tetragonal La2Pt4ZnGa3 (P-4m2) | r²SCAN | E above hull: 3 meV/atom | cohesive energy: 5.08 eV per atom | electronic DOS g(E_F): 0.76 per eV per atom | bare Sommerfeld coefficient: 17.8 mJ/(mol K²) | density: 11.41 g cm⁻³ | formation energy with SOC: -1.011 eV per atom
orthorhombic ZrCu5Al7 (Imm2) | r²SCAN | E above hull: 2 meV/atom | cohesive energy: 4.22 eV per atom | electronic DOS g(E_F): 0.22 per eV per atom | bare Sommerfeld coefficient: 6.8 mJ/(mol K²) | density: 5.40 g cm⁻³
hexagonal Y6NiTe2 (P-62m) | r2SCAN+rVV10 | E above hull: 16 meV/atom | cohesive energy: 4.80 eV per atom | electronic DOS g(E_F): 0.69 per eV per atom | bare Sommerfeld coefficient: 14.58 mJ/(mol K²) | density: 5.91 g cm⁻³ | formation energy with SOC: -0.794 eV per atom
CrRh6Ag (P4/mmm) | PBEsol+DMFT | Sommerfeld coefficient γ: 30.264 mJ/(mol K²)
MgFeRh2 (Fm-3m) | r²SCAN | E above hull: 14 meV/atom | cohesive energy: 4.71 eV per atom | electronic DOS g(E_F): 0.44 per eV per atom | bare Sommerfeld coefficient: 4.16 mJ/(mol K²) | density: 8.56 g cm⁻³
tetragonal CuAlGeSe4 (I-4) | r²SCAN | Cv (T = 50 K): 56.7 J/(mol K) | Cv (T = 100 K): 108.5 J/(mol K) | Cv (T = 200 K): 149.8 J/(mol K) | Cv (T = 298 K): 162.4 J/(mol K) | Cv (T = 600 K): 171.5 J/(mol K) | Cv (T = 1000 K): 173.6 J/(mol K)
tetragonal KPb2Br5 (I4/mcm) | r2SCAN+rVV10 | Cv (T = 50 K): 128.8 J/(mol K) | Cv (T = 100 K): 176.0 J/(mol K) | Cv (T = 200 K): 192.8 J/(mol K) | Cv (T = 298 K): 196.8 J/(mol K) | Cv (T = 600 K): 199.2 J/(mol K) | Cv (T = 1000 K): 199.2 J/(mol K)
orthorhombic HfV4B2 (Cmmm) | r²SCAN | E above hull: 81 meV/atom | cohesive energy: 5.84 eV per atom | electronic DOS g(E_F): 0.50 per eV per atom | bare Sommerfeld coefficient: 8.26 mJ/(mol K²) | density: 8.00 g cm⁻³ | formation energy with SOC: -0.488 eV per atom
tetragonal NbCuGeSi (P4/nmm) | r²SCAN | E above hull: 24 meV/atom | cohesive energy: 5.09 eV per atom | electronic DOS g(E_F): 0.20 per eV per atom | bare Sommerfeld coefficient: 1.88 mJ/(mol K²) | density: 7.33 g cm⁻³
hexagonal LaMn6Sn4Ge2 (P6/mmm) | r²SCAN | E above hull: 53 meV/atom | cohesive energy: 3.62 eV per atom | electronic DOS g(E_F): 0.65 per eV per atom | bare Sommerfeld coefficient: 20.0 mJ/(mol K²) | density: 7.17 g cm⁻³ | formation energy with SOC: -0.229 eV per atom
orthorhombic ZrMn2CP (Cmcm) | r²SCAN | E above hull: 66 meV/atom | cohesive energy: 5.30 eV per atom | electronic DOS g(E_F): 0.50 per eV per atom | bare Sommerfeld coefficient: 5.90 mJ/(mol K²) | density: 6.42 g cm⁻³
rhombohedral Co2NiCu (R3m) | PBEsol+DMFT | Sommerfeld coefficient γ: 48.12 mJ/(mol K²)
tetragonal Pd7InBi2P2 (I4/mmm) | r²SCAN | E above hull: 65 meV/atom | cohesive energy: 3.96 eV per atom | electronic DOS g(E_F): 0.29 per eV per atom | bare Sommerfeld coefficient: 8.3 mJ/(mol K²) | density: 9.70 g cm⁻³ | formation energy with SOC: -0.410 eV per atom
rhombohedral GeNb2O6 (R3m) | r²SCAN | S_vib at 50 K: 14.4 J/(mol K) | S_vib at 100 K: 50.4 J/(mol K) | S_vib at 200 K: 126.0 J/(mol K) | S_vib at 298 K: 189.9 J/(mol K) | S_vib at 600 K: 324.9 J/(mol K) | S_vib at 1000 K: 434.7 J/(mol K)
orthorhombic La2CoSe (Cmcm) | r2SCAN+rVV10 | E above hull: 98 meV/atom | cohesive energy: 5.10 eV per atom | electronic DOS g(E_F): 0.38 per eV per atom | bare Sommerfeld coefficient: 3.64 mJ/(mol K²) | density: 6.33 g cm⁻³
trigonal VMn3Ga2C2 (P3m1) | r²SCAN | E above hull: 26 meV/atom | cohesive energy: 4.68 eV per atom | electronic DOS g(E_F): 0.26 per eV per atom | bare Sommerfeld coefficient: 4.80 mJ/(mol K²) | density: 6.83 g cm⁻³
Hf3ZrMn2 (P4/mmm) | r²SCAN | E above hull: 114 meV/atom | cohesive energy: 5.20 eV per atom | electronic DOS g(E_F): 0.82 per eV per atom | bare Sommerfeld coefficient: 11.64 mJ/(mol K²) | density: 10.35 g cm⁻³ | formation energy with SOC: 0.005 eV per atom
trigonal HfZr2Se6 (P-3m1) | r2SCAN+rVV10 | S_vib at 50 K: 37.8 J/(mol K) | S_vib at 100 K: 117.9 J/(mol K) | S_vib at 200 K: 244.8 J/(mol K) | S_vib at 298 K: 328.5 J/(mol K) | S_vib at 600 K: 481.5 J/(mol K) | S_vib at 1000 K: 595.8 J/(mol K)
orthorhombic V4NiGa (Cmmm) | r²SCAN | E above hull: 10 meV/atom | cohesive energy: 4.61 eV per atom | electronic DOS g(E_F): 0.62 per eV per atom | bare Sommerfeld coefficient: 8.76 mJ/(mol K²) | density: 7.19 g cm⁻³
tetragonal Fe3Pt (I4/mmm) | r²SCAN | E above hull: 53 meV/atom | cohesive energy: 5.07 eV per atom | electronic DOS g(E_F): 0.68 per eV per atom | bare Sommerfeld coefficient: 6.44 mJ/(mol K²) | density: 11.45 g cm⁻³ | formation energy with SOC: -0.152 eV per atom
orthorhombic AgAu6Al2 (Amm2) | r²SCAN | E above hull: 86 meV/atom | cohesive energy: 3.55 eV per atom | electronic DOS g(E_F): 0.22 per eV per atom | bare Sommerfeld coefficient: 4.77 mJ/(mol K²) | density: 13.56 g cm⁻³ | formation energy with SOC: -0.161 eV per atom
tetragonal Rh2VGa (P4/mmm) | r²SCAN | E above hull: 27 meV/atom | cohesive energy: 5.19 eV per atom | electronic DOS g(E_F): 0.44 per eV per atom | bare Sommerfeld coefficient: 4.16 mJ/(mol K²) | density: 10 g cm⁻³
tetragonal Hf4ZnP (I422) | r²SCAN | E above hull: 0.0 meV/atom | cohesive energy: 5.72 eV per atom | electronic DOS g(E_F): 0.78 per eV per atom | bare Sommerfeld coefficient: 11.04 mJ/(mol K²) | density: 12.15 g cm⁻³ | formation energy with SOC: -0.669 eV per atom
tetragonal La2NiRh3Sb4 (P-4m2) | r²SCAN | E above hull: 13 meV/atom | cohesive energy: 4.78 eV per atom | electronic DOS g(E_F): 0.62 per eV per atom | bare Sommerfeld coefficient: 14.6 mJ/(mol K²) | density: 8.73 g cm⁻³ | formation energy with SOC: -0.876 eV per atom
monoclinic Y(CN2)F (P2_1/m) | r²SCAN | Cv (T = 50 K): 10.5 J/(mol K) | Cv (T = 100 K): 36.0 J/(mol K) | Cv (T = 200 K): 71.0 J/(mol K) | Cv (T = 298 K): 87.5 J/(mol K) | Cv (T = 600 K): 107.0 J/(mol K) | Cv (T = 1000 K): 116.0 J/(mol K)
orthorhombic Y2SiB3 (Fmmm) | r²SCAN | E above hull: 62 meV/atom | cohesive energy: 5.94 eV per atom | electronic DOS g(E_F): 0.25 per eV per atom | bare Sommerfeld coefficient: 3.48 mJ/(mol K²) | density: 4.82 g cm⁻³
cubic Ti6PtZn (Pm-3) | PBEsol+DMFT at 600 K with a fixed double counting | magnetic-ion contribution to the states at the poorer edge of the DMFT gap (0 if there is no gap or a wide band sets it): 0.00 % | electronic heat capacity coefficient by DMFT: 33.20 mJ/(mol K²)
rocksalt ScS | r2SCAN with the coupling to phonons | linear specific heat coefficient at the r2SCAN level: 4.56 mJ/(mol K²) [experimental value: Sommerfeld coefficient = 5.16 mJ/(mol K²) (below 9 K, from the specific heat, on a polycrystal)]
monoclinic CrReO4 (C2/m) | r2SCAN+U | Cv (T = 50 K): 8.4 J/(mol K) | Cv (T = 100 K): 32.4 J/(mol K) | Cv (T = 200 K): 78.0 J/(mol K) | Cv (T = 298 K): 106.2 J/(mol K) | Cv (T = 600 K): 135.6 J/(mol K) | Cv (T = 1000 K): 144.6 J/(mol K)
doubly substituted Cu2Al3 (Cu → Co at 4 of 8 Cu sites, Al → Zn at 4 of 12 Al sites) | r²SCAN (remark: it fails the test of stability) | relative volume change upon formation from the pure elements: 0.743 % | formation enthalpy: -0.224 eV/atom | formation energy relative to competing phases: 0.101 eV/atom
Sc2GeTe (R3m) | r²SCAN | E above hull: 95 meV/atom | cohesive energy: 4.66 eV per atom | electronic DOS g(E_F): 0.16 per eV per atom | bare Sommerfeld coefficient: 1.48 mJ/(mol K²) | density: 5.10 g cm⁻³ | formation energy with SOC: -1.105 eV per atom
tetragonal Ta2IrB2 (P4/mbm) | a learned potential, harmonic, on a structure that the potential relaxed and DFT didn't | upper-to-lower edge frequency ratio of the lowest phonon band gap (machine-learning potential, 1 if no gap): 2.32 | E_ZP (ML potential): 57.5 meV/atom | harmonic lattice entropy at 298 K from ML force field phonons: 118.5 J/(mol K)